Computed values

Formula, Space group, Method, "C_V,m at 50 K [J/(mol K)]", "C_V,m at 100 K [J/(mol K)]", "C_V,m at 200 K [J/(mol K)]", "C_V,m at 298 K [J/(mol K)]", "C_V,m at 600 K [J/(mol K)]", "C_V,m at 1000 K [J/(mol K)]", measured
Cu2ZnSiS4, Pmn21, r2SCAN meta-GGA, 44.8, 96.0, 152.8, 174.4, 192.8, 196.8, -
Co1 F1 S1, "P2/m, monoclinic", r2SCAN meta-GGA, 8.7, 29.7, 55.8, 65.1, 72.3, 73.8, -
diamond-cubic Ge, "Fd-3m, cubic", r2SCAN meta-GGA, 6.3, 14.0, 21.0, 23.0, 24.4, 24.8, "heat capacity = 23.3 J/(mol K) (diamond cubic, 300 K)"
Zr3AlC2 MAX phase, -, r2SCAN meta-GGA, 18.6, 55.8, 99.6, 120.6, 141.0, 146.4, -
Mg1 Mn5 Se6, "C2/m, monoclinic", r2SCAN meta-GGA, 113, 221, 276, 288, 296, 299, -
Hf2 Pt4 Sb4 Zr1, "I-42m, tetragonal", r2SCAN meta-GGA, 99, 198, 251, 264, 272, 274, -
Ag3 F7 Pd1, "Cm, monoclinic", r2SCAN meta-GGA, 85, 151, 216, 242, 265, 271, -
Co1 Li1 N2 Sr2, "P4_2/mnm, tetragonal", r2SCAN meta-GGA, 28.2, 67.8, 108.6, 126.0, 142.8, 147.0, -
hR24-WB3, R-3m, r2SCAN meta-GGA, 5.2, 17.2, 38.8, 57.6, 84.4, 93.6, -
sodalite-type Li4Be3(AsO4)3Cl, -, r2SCAN meta-GGA, 44, 131, 281, 380, 506, 547, -
Ba(OH)I·4H2O, "P-1, triclinic", r2SCAN+rVV10, 58, 110, 173, 213, 274, 315, -
Ba4RhSbO8, Cmmm, r2SCAN meta-GGA, 67, 158, 253, 294, 333, 343, -
Al1 F4 Rb1, "Pmmn, orthorhombic", r2SCAN meta-GGA, 29.4, 60.6, 100.8, 121.2, 141.0, 146.4, -
Co1 Ir1 O6 Sr3, "C2/c, monoclinic", r2SCAN+U, 45, 114, 194, 229, 261, 270, -
Se2 Sn1, "R-3m, rhombohedral", r2SCAN+rVV10, 27.3, 53.7, 68.4, 71.7, 74.1, 74.4, Se2 Sn1 (P-3m1): heat capacity = 76.7 J/(mol K) (298.15 K)
C14 FeBe2, -, r2SCAN meta-GGA, 2.1, 13.5, 36.9, 51.3, 67.2, 72.0, -
Bi1 Ga1 Pt2 Zr2, "I-42d, tetragonal", r2SCAN meta-GGA, 51.0, 105.0, 135.6, 143.4, 148.2, 148.8, -
saltonseaite (K3NaMnCl6), -, r2SCAN+U+rVV10, 100, 197, 251, 263, 272, 273, -
α-Y2Si2O7, -, r2SCAN meta-GGA, 24, 73, 144, 186, 242, 262, -
SbO2F, Cc, r2SCAN meta-GGA, 9.2, 31.2, 61.2, 75.6, 91.6, 96.8, -
Bi3Ru3O11, Pn-3, r2SCAN meta-GGA, 66, 141, 265, 332, 396, 413, -
Ba2P7I, P21/m, r2SCAN+rVV10, 81, 135, 195, 220, 241, 246, -
Be1 C4 K2 O8, "Pnma, orthorhombic", r2SCAN meta-GGA, 58, 117, 182, 225, 302, 340, -
Ni3 Sn4, "C2/m, monoclinic", r2SCAN meta-GGA, 59.5, 123.2, 158.9, 167.3, 172.9, 173.6, heat capacity = 177 J/(mol K) (298 K)
Li2NiW2O8, P-1, r2SCAN+U, 27, 86, 183, 237, 295, 313, -
CaZrSi2O7, C2, r2SCAN meta-GGA, 23, 69, 141, 185, 242, 261, -
Ag1 As1 O2, "C2, monoclinic", r2SCAN meta-GGA, 27.2, 47.6, 69.6, 81.2, 93.6, 97.6, -
Ag1 Ba3 O6 Sb1, "R-3c, rhombohedral", r2SCAN meta-GGA, 70, 134, 204, 235, 263, 271, -
Ag2 Se4 Si1 Sr1, "I222, orthorhombic", r2SCAN+rVV10, 92.8, 143.2, 176.8, 188.0, 196.0, 198.4, -
Ba3TeSe2, P-3m1, r2SCAN+rVV10, 86.4, 128.4, 144.0, 147.0, 148.8, 149.4, -
Mg1 Mn1 O5 P1, "Cc, monoclinic", r2SCAN+U, 14.4, 49.6, 102.4, 134.4, 175.2, 189.6, -
rutile SnO2, P42/mnm, r2SCAN meta-GGA, 6.3, 21.0, 42.6, 55.2, 68.7, 72.6, "heat capacity = 52.59 J/(mol K) (298.15 K, evaluated compilation)"